1. tetragonal Sr2ZrGeO6 in I4/m: G₀W₀@r²SCAN minimum direct gap from r²SCAN-based G₀W₀ 6.71 eV, ΔEg (direct minus fundamental, G0W0 from r²SCAN) 0.00 eV
2. monoclinic KSeCN (potassium selenocyanate) in P2_1/c, start: r²SCAN: G₀W₀@r²SCAN minimum direct gap from r²SCAN-based G₀W₀ 6.60 eV, ΔEg (direct minus fundamental, G0W0 from r²SCAN) 0.00 eV
3. WMoO6 in P21/c, start: r²SCAN: G₀W₀@r²SCAN minimum direct gap from r²SCAN-based G₀W₀ 3.06 eV, ΔEg (direct minus fundamental, G0W0 from r²SCAN) 0.00 eV
4. triclinic Y6NiI10 in P-1, start: r²SCAN: G₀W₀@r²SCAN minimum direct gap from r²SCAN-based G₀W₀ 1.34 eV, ΔEg (direct minus fundamental, G0W0 from r²SCAN) 0.14 eV
5. RbGa3 in I-4m2, start: r²SCAN: G₀W₀@r²SCAN minimum direct gap from r²SCAN-based G₀W₀ 0.73 eV, ΔEg (direct minus fundamental, G0W0 from r²SCAN) 0.20 eV
6. KSc2F7 in C2/m: G₀W₀@r²SCAN minimum direct gap from r²SCAN-based G₀W₀ 11.03 eV, ΔEg (direct minus fundamental, G0W0 from r²SCAN) 0.00 eV
7. monoclinic B14Se5 in Cm, start: r²SCAN: G₀W₀@r²SCAN minimum direct gap from r²SCAN-based G₀W₀ 3.54 eV, ΔEg (direct minus fundamental, G0W0 from r²SCAN) 0.21 eV
8. orthorhombic Rb2C2O4 (rubidium oxalate) in Cmmm, start: r²SCAN: G₀W₀@r²SCAN minimum direct gap from r²SCAN-based G₀W₀ 6.90 eV, ΔEg (direct minus fundamental, G0W0 from r²SCAN) 0.14 eV
9. orthorhombic Ba2Pb in Pnma, start: r²SCAN: G₀W₀@r²SCAN minimum direct gap from r²SCAN-based G₀W₀ 0.43 eV, ΔEg (direct minus fundamental, G0W0 from r²SCAN) 0.00 eV
10. tetragonal PtGe2O6 in P4_2/mnm: G₀W₀@r²SCAN minimum direct gap from r²SCAN-based G₀W₀ 3.64 eV, ΔEg (direct minus fundamental, G0W0 from r²SCAN) 0.04 eV
11. monoclinic strontium aluminate, start: r²SCAN: G₀W₀@r²SCAN minimum direct gap from r²SCAN-based G₀W₀ 7.41 eV, ΔEg (direct minus fundamental, G0W0 from r²SCAN) 0.09 eV; vs observed: optical gap 6.5 eV (onset of fundamental absorption in VUV spectra)
12. hexagonal CaAl2As2 in P6_3/mmc: G₀W₀@r²SCAN minimum direct gap from r²SCAN-based G₀W₀ 2.11 eV, ΔEg (direct minus fundamental, G0W0 from r²SCAN) 0.94 eV
13. rhombohedral Tl3SbS3 in R3m, start: r²SCAN: G₀W₀@r²SCAN minimum direct gap from r²SCAN-based G₀W₀ 2.21 eV, ΔEg (direct minus fundamental, G0W0 from r²SCAN) 0.03 eV
14. trigonal Na2Ca2NCl3 in P-3m1: G₀W₀@r²SCAN minimum direct gap from r²SCAN-based G₀W₀ 4.10 eV, ΔEg (direct minus fundamental, G0W0 from r²SCAN) 0.04 eV
15. LiLuTeSe in P-3m1, start: r²SCAN: G₀W₀@r²SCAN minimum direct gap from r²SCAN-based G₀W₀ 2.87 eV, ΔEg (direct minus fundamental, G0W0 from r²SCAN) 1.09 eV
16. orthorhombic KAcF4 in Pmn2_1: G₀W₀@r²SCAN minimum direct gap from r²SCAN-based G₀W₀ 10.59 eV, ΔEg (direct minus fundamental, G0W0 from r²SCAN) 0.10 eV
17. trigonal LiGe2BrCl2 in P-3m1, start: r²SCAN: G₀W₀@r²SCAN minimum direct gap from r²SCAN-based G₀W₀ 1.42 eV, ΔEg (direct minus fundamental, G0W0 from r²SCAN) 0.00 eV
18. monoclinic RbKTeSe2 in Cm: G₀W₀@r²SCAN minimum direct gap from r²SCAN-based G₀W₀ 2.09 eV, ΔEg (direct minus fundamental, G0W0 from r²SCAN) 0.04 eV
19. monoclinic InZrS3Cl in P2_1/m, start: r²SCAN: G₀W₀@r²SCAN minimum direct gap from r²SCAN-based G₀W₀ 2.42 eV, ΔEg (direct minus fundamental, G0W0 from r²SCAN) 0.00 eV